First-principles data

## RhLiCs$_{2}$Cl$_{6}$ [P-3m1, trigonal], neutral Li antisite on the Cl site (LiCl), supercell size: 30 atoms
DFT-r2SCAN results
remark: doubtful
calculated largest eigenvalue gap in the neighborhood of the Fermi level: 1.219 eV

## Y7AuO12 [P1], middle pair
DFT-HSE06 results
calculated largest eigenvalue gap in the neighborhood of the Fermi level: 3.382 eV
calculated HOMO-LUMO gap: 3.382 eV

## Fr3K2AgSb2 [R-3m], P substituting for Sb, 1 in 8
DD-r²SCANH results
calculated largest eigenvalue gap in the neighborhood of the Fermi level: 1.632 eV
calculated HOMO-LUMO gap: 1.632 eV

## delafossite CuAlO2 [R-3m]
DFT (LDA) results
calculated largest eigenvalue gap in the neighborhood of the Fermi level: 1.972 eV
calculated HOMO-LUMO gap: 1.972 eV

## rhombohedral MoS$_{2}$, Y atom occupying a Mo lattice site (YMo), 1-in-12 replacement
HSE06+D3(BJ) results
calculated largest eigenvalue gap in the neighborhood of the Fermi level: 0.549 eV
calculated HOMO-LUMO gap: 0.000 eV

## PNO [Cc], S substituting for O, 1 in 12
DFT-PBEsol results
calculated largest eigenvalue gap in the neighborhood of the Fermi level: 4.576 eV
calculated HOMO-LUMO gap: 4.576 eV

## rhombohedral LaAlO3 [R-3c], Hg substituting for Al, 1 in 14
TM results
calculated largest eigenvalue gap in the neighborhood of the Fermi level: 3.264 eV
calculated HOMO-LUMO gap: 0.000 eV
experiment: undoped LaAlO3 (perovskite, R-3c): band gap = 5.6 eV

## SiO$_{2}$ [C2/m, monoclinic]
DFT-r2SCAN results
calculated largest eigenvalue gap in the neighborhood of the Fermi level: 6.439 eV
calculated HOMO-LUMO gap: 6.439 eV
experiment: SiO2 (amorphous, fused silica): band gap = 9.0 eV (298 K)

## GaLi$_{3}$Cs$_{2}$O$_{4}$ [Ibam, orthorhombic]
GW (G0W0 from HSE06) results
calculated largest eigenvalue gap in the neighborhood of the Fermi level: 6.604 eV
calculated HOMO-LUMO gap: 6.604 eV

## cubic Sc2O3 [Ia-3], Gd substituting for Sc (site 1 of 2), 1 in 16
HSE12s results
calculated largest eigenvalue gap in the neighborhood of the Fermi level: 6.030 eV
calculated HOMO-LUMO gap: 6.030 eV
cell spin magnetic moment: 7 μ_B
highest spin magnetic moment among all atomic sites: 6.939 μ_B
experiment: undoped Sc2O3 (Ia-3): band gap = 6.0 eV (approximate)

## Ba2Ti13O22 [Cmce], S substituting for O (site 5 of 7), 1 in 44
HISS+SOC results
remark: doubtful: the cell isn't fully relaxed
calculated largest eigenvalue gap in the neighborhood of the Fermi level: 1.269 eV
calculated HOMO-LUMO gap: 1.269 eV

## InHBr [C2/m, monoclinic], neutral interstitial In ($\mathrm{In_{i}}$), supercell size: 36 atoms
DFT-HSE06 results
calculated largest eigenvalue gap in the neighborhood of the Fermi level: 1.945 eV
calculated HOMO-LUMO gap: 0.000 eV

## Zn$_{3}$SSe$_{2}$ [Cm, monoclinic]
r²SCAN+D3(BJ) results
calculated largest eigenvalue gap in the neighborhood of the Fermi level: 2.111 eV
calculated HOMO-LUMO gap: 2.111 eV

## BiAuRb$_{2}$ [Cmcm, orthorhombic]
DFT-PBEsol results
calculated largest eigenvalue gap in the neighborhood of the Fermi level: 0.860 eV
calculated HOMO-LUMO gap: 0.860 eV

## CdZn3Se3Te [R3m], neutral Zn vacancy, 32-atom cell
DFT-PBEsol results
calculated largest eigenvalue gap in the neighborhood of the Fermi level: 0.902 eV
calculated HOMO-LUMO gap: 0.000 eV

## ordered Sc$_{0.875}$In$_{0.125}$N [Pmmm, orthorhombic], neutral In antisite on the Sc site (InSc) (site 1 of 4), supercell size: 32 atoms
DFT-HSE06 results
calculated largest eigenvalue gap in the neighborhood of the Fermi level: 1.546 eV
calculated HOMO-LUMO gap: 1.546 eV

## Al7P4Sb3 [R3], Bi substituting for Sb, 1 in 12
DFT-HSE06 results
calculated largest eigenvalue gap in the neighborhood of the Fermi level: 1.838 eV
calculated HOMO-LUMO gap: 1.838 eV

## In5Ga2AlN8 [P3m1]
DSH results
calculated largest eigenvalue gap in the neighborhood of the Fermi level: 1.371 eV
calculated HOMO-LUMO gap: 1.371 eV

## In$_{5}$P$_{3}$S$_{3}$ [Pm, monoclinic]
DD-r²SCANH results
calculated largest eigenvalue gap in the neighborhood of the Fermi level: 1.979 eV
calculated HOMO-LUMO gap: 1.979 eV

## Ti$_{2}$Lu$_{2}$O$_{7}$ [C2/m, monoclinic], neutral vacancy on the Ti sublattice (VTi), supercell size: 33 atoms
DFT-HSE06 results
calculated largest eigenvalue gap in the neighborhood of the Fermi level: 2.344 eV
calculated HOMO-LUMO gap: 2.344 eV
cell spin magnetic moment: 4 μ_B
highest spin magnetic moment among all atomic sites: 0.851 μ_B

## B-V2O5 [C2/c], Re substituting for V, 1 in 8
PBE0-1/3 results
remark: doubtful: the cell isn't fully relaxed
calculated largest eigenvalue gap in the neighborhood of the Fermi level: 3.890 eV
calculated HOMO-LUMO gap: 3.890 eV
cell spin magnetic moment: 2 μ_B
highest spin magnetic moment among all atomic sites: 0.778 μ_B
experiment: undoped V2O5 (orthorhombic Pmmn): optical gap = 2.08 eV (powder, 300 K, UV-vis diffuse reflectance)

## Cu$_{3}$N [Pm-3m, cubic]
r²SCAN0 results
calculated largest eigenvalue gap in the neighborhood of the Fermi level: 1.728 eV
calculated HOMO-LUMO gap: 1.728 eV
experiment: optical gap = 1.92 eV (anti-ReO3, UV-vis absorption)

## rock-salt CdS
GW (G0W0 from HSE06) results
remark: doubtful
calculated largest eigenvalue gap in the neighborhood of the Fermi level: 1.236 eV
calculated HOMO-LUMO gap: 1.236 eV
experiment: CdS (P63mc): band gap = 2.42 eV

## Sn$_{3}$Pb$_{4}$S$_{6}$Se [Cm, monoclinic]
rev-vdW-DF2 results
calculated largest eigenvalue gap in the neighborhood of the Fermi level: 0.502 eV
calculated HOMO-LUMO gap: 0.502 eV